Calculated properties

GaTi6Ge [P-6m2, hexagonal] by r2SCAN => E_above_hull 28 meV per atom, atomization energy per atom 4.75 eV per atom, density of states at the Fermi energy 0.56 per eV per atom, unrenormalized Sommerfeld coefficient γ0 10.56 mJ/(mol K²), D_calc 5.56 g/cc
Al5NiCa [P4/mmm, tetragonal] by r2SCAN => E_above_hull 77 meV per atom, atomization energy per atom 3.85 eV per atom, density of states at the Fermi energy 0.27 per eV per atom, unrenormalized Sommerfeld coefficient γ0 4.48 mJ/(mol K²), D_calc 3.21 g/cc
BaLi2SiO4 [P6_3cm, hexagonal] by r2SCAN => isochoric molar heat capacity at 50 K 24.8 J/(mol K), isochoric molar heat capacity at 100 K 56.8 J/(mol K), isochoric molar heat capacity at 200 K 108.8 J/(mol K), isochoric molar heat capacity at 298 K 140.8 J/(mol K), isochoric molar heat capacity at 600 K 179.2 J/(mol K), isochoric molar heat capacity at 1000 K 191.2 J/(mol K)
GaLi [Fd-3m, cubic] by r2SCAN => E_above_hull 11 meV per atom, atomization energy per atom 2.57 eV per atom, density of states at the Fermi energy 0.08 per eV per atom, unrenormalized Sommerfeld coefficient γ0 0.40 mJ/(mol K²), D_calc 4.33 g/cc
Al2Ga2Co3 [R-3m, rhombohedral] by PBEsol+DMFT => electronic specific heat coefficient 19.824 mJ/(mol K²)
Au2Al with 5 of 16 Au atoms replaced by Ag by r2SCAN => relative formation volume -2.71 %, heat of formation (ΔH_form) -0.262 eV/atom, formation energy relative to competing phases 0.025 eV/atom
Cu6GaGe [P-6m2] by r2SCAN => E_above_hull 16 meV per atom, atomization energy per atom 3.80 eV per atom, density of states at the Fermi energy 0.30 per eV per atom, unrenormalized Sommerfeld coefficient γ0 5.68 mJ/(mol K²), D_calc 8.87 g/cc
FeB-type HfSi by r²SCAN, quasi-harmonic to first order, at constant pressure, with the electrons' part, if any => r2SCAN-calculated heat capacity Cp at 300 K 44.8 J/(mol K)
HfTi2O [C2/c] by r²SCAN, harmonic => high-to-low edge ratio of the lowest-lying vibrational band gap at the r2SCAN level (1 if no gap opens) 1.11, zero-point energy (r2SCAN) 47.6 meV per atom, vibrational contribution to the entropy at 298 K using the r²SCAN functional 98.0 J/(mol K), volumetric heat capacity at 298 K in the harmonic approximation (r2SCAN) 2.431 MJ/(m³·K)
AlPt4Sc2Si3 [P-4m2, tetragonal] by r2SCAN => E_above_hull 67 meV per atom, atomization energy per atom 5.91 eV per atom, density of states at the Fermi energy 0.50 per eV per atom, unrenormalized Sommerfeld coefficient γ0 11.7 mJ/(mol K²), D_calc 9.96 g/cc, formation energy per atom including spin-orbit coupling -1.068 eV per atom
Pt12Mn3Sb [P4/mmm, tetragonal] by r2SCAN => E_above_hull 24 meV per atom, atomization energy per atom 5.46 eV per atom, density of states at the Fermi energy 0.69 per eV per atom, unrenormalized Sommerfeld coefficient γ0 25.9 mJ/(mol K²), D_calc 17.74 g/cc, formation energy per atom including spin-orbit coupling -0.407 eV per atom
Zn11IrMg17 [Cm, monoclinic] by r2SCAN => E_above_hull 33 meV per atom, atomization energy per atom 1.93 eV per atom, density of states at the Fermi energy 0.28 per eV per atom, unrenormalized Sommerfeld coefficient γ0 19.1 mJ/(mol K²), D_calc 4.23 g/cc, formation energy per atom including spin-orbit coupling -0.117 eV per atom
ordered Ba0.25Sr0.75S [P4/mmm, tetragonal] by r²SCAN+rVV10 => isochoric molar heat capacity at 50 K 15.8 J/(mol K), isochoric molar heat capacity at 100 K 33.6 J/(mol K), isochoric molar heat capacity at 200 K 44.6 J/(mol K), isochoric molar heat capacity at 298 K 47.4 J/(mol K), isochoric molar heat capacity at 600 K 49.2 J/(mol K), isochoric molar heat capacity at 1000 K 49.6 J/(mol K)
Pt2RuTa [P4/mmm, tetragonal] by r2SCAN => E_above_hull 14 meV per atom, atomization energy per atom 7.04 eV per atom, density of states at the Fermi energy 0.64 per eV per atom, unrenormalized Sommerfeld coefficient γ0 6.04 mJ/(mol K²), D_calc 18.47 g/cc, formation energy per atom including spin-orbit coupling -0.638 eV per atom
GaVNbC [P-3m1, trigonal] by PBEsol+DMFT at 600 K with a fixed double counting => magnetic-ion contribution to the states at the poorer edge of the DMFT gap (0 if there is no gap or a wide band sets it) 0.00 %, electronic heat capacity coefficient by DMFT 6.44 mJ/(mol K²)
Ti3NiZnMgO9 [P3, trigonal] by r²SCAN+U => vibrational entropy at 50 K 8 J/(mol K), vibrational entropy at 100 K 44 J/(mol K), vibrational entropy at 200 K 148 J/(mol K), vibrational entropy at 298 K 246 J/(mol K), vibrational entropy at 600 K 468 J/(mol K), vibrational entropy at 1000 K 650 J/(mol K)
AlCo6Fe5 [Immm, orthorhombic] by r2SCAN => E_above_hull 1 meV per atom, atomization energy per atom 4.89 eV per atom, density of states at the Fermi energy 0.19 per eV per atom, unrenormalized Sommerfeld coefficient γ0 5.3 mJ/(mol K²), D_calc 7.97 g/cc
AlNiRuTi [P4mm, tetragonal] by r2SCAN => entropy S at T = 298.15 K 104.36 J/(mol K)
ZnV4C2As [P-6m2, hexagonal], +0.75% strain applied along the [11-20] axis by PBEsol+DMFT => electronic specific heat coefficient 11.048 mJ/(mol K²)
Zn2Au5 [C2/c, monoclinic] by r2SCAN => E_above_hull 17 meV per atom, atomization energy per atom 3.01 eV per atom, density of states at the Fermi energy 0.23 per eV per atom, unrenormalized Sommerfeld coefficient γ0 3.85 mJ/(mol K²), D_calc 15.93 g/cc, formation energy per atom including spin-orbit coupling -0.150 eV per atom
Ba4P [Fdd2, orthorhombic] by r²SCAN+rVV10 => E_above_hull 43 meV per atom, atomization energy per atom 3.08 eV per atom, density of states at the Fermi energy 0.25 per eV per atom, unrenormalized Sommerfeld coefficient γ0 2.90 mJ/(mol K²), D_calc 3.59 g/cc
Zr4C2BiP [P-6m2, hexagonal] by r2SCAN => E_above_hull 58 meV per atom, atomization energy per atom 6.46 eV per atom, density of states at the Fermi energy 0.46 per eV per atom, unrenormalized Sommerfeld coefficient γ0 8.72 mJ/(mol K²), D_calc 7.54 g/cc, formation energy per atom including spin-orbit coupling -0.996 eV per atom
TaFeB [Pmma] by r2SCAN => E_above_hull 48 meV per atom, atomization energy per atom 6.82 eV per atom, density of states at the Fermi energy 0.41 per eV per atom, unrenormalized Sommerfeld coefficient γ0 2.88 mJ/(mol K²), D_calc 12.48 g/cc, formation energy per atom including spin-orbit coupling -0.551 eV per atom
Ba3SrRu2O9 [P-3m1] by r2SCAN => isochoric molar heat capacity at 50 K 78 J/(mol K), isochoric molar heat capacity at 100 K 164 J/(mol K), isochoric molar heat capacity at 200 K 261 J/(mol K), isochoric molar heat capacity at 298 K 308 J/(mol K), isochoric molar heat capacity at 600 K 354 J/(mol K), isochoric molar heat capacity at 1000 K 366 J/(mol K)
Hf3FeRh2 [P4/mmm], -1.2% biaxial strain in the (001) plane by PBEsol+DMFT => electronic specific heat coefficient 19.950 mJ/(mol K²)
PdFe2Ti3(1 1 0) surface [P4/mmm, tetragonal], 6.1 Å thick by PBEsol+DMFT => electronic specific heat coefficient 20.736 mJ/(mol K²)
Y2CoGe4 [Amm2] by r2SCAN => E_above_hull 12 meV per atom, atomization energy per atom 4.72 eV per atom, density of states at the Fermi energy 0.44 per eV per atom, unrenormalized Sommerfeld coefficient γ0 7.28 mJ/(mol K²), D_calc 6.53 g/cc
non-crystalline (Ga2O3)0.256(In2O3)0.248(ZnO)0.496 by r²SCAN+rVV10 (remark: a learned potential made the glass) => phonon entropy Sph (T = 300 K) 2.62 k_B per atom, zero-point energy (ZPE) 63.0 meV per atom
LiCa2RuO6 [I4/m], -0.8% uniaxial strain along [110] by PBEsol+DMFT => electronic specific heat coefficient 21.86 mJ/(mol K²)
C6H4Cl2N2NiO [P2/c, monoclinic] by r²SCAN+rVV10 => vibrational entropy at 50 K 19 J/(mol K), vibrational entropy at 100 K 61 J/(mol K), vibrational entropy at 200 K 141 J/(mol K), vibrational entropy at 298 K 206 J/(mol K), vibrational entropy at 600 K 371 J/(mol K), vibrational entropy at 1000 K 528 J/(mol K)
Fe4PtRe3 [Fmm2, orthorhombic] by PBEsol+DMFT => electronic specific heat coefficient 20.792 mJ/(mol K²)
CN [Pnnm, orthorhombic] by first-order quasi-harmonic phonons in HSE06 (with r²SCAN's k-mesh correction) => KR (300 K, HSE06) 351.2 GPa, average Grüneisen parameter at 300 K (HSE06) 0.85, heat capacity at constant pressure at 300 K by HSE06 15.6 J/(mol K), rate of pressure rise with temperature at constant volume (HSE06, 300 K) 1.78 MPa/K, vibrationally corrected HSE06 volume V at T = 300 K 6.14 Å3/atom, proportion of the positive thermal expansion contribution cancelled by negative-Grüneisen phonons at 300 K in HSE06 0.00 %; vs lab value: bulk modulus = 365 GPa (single crystal, single-crystal XRD on decompression)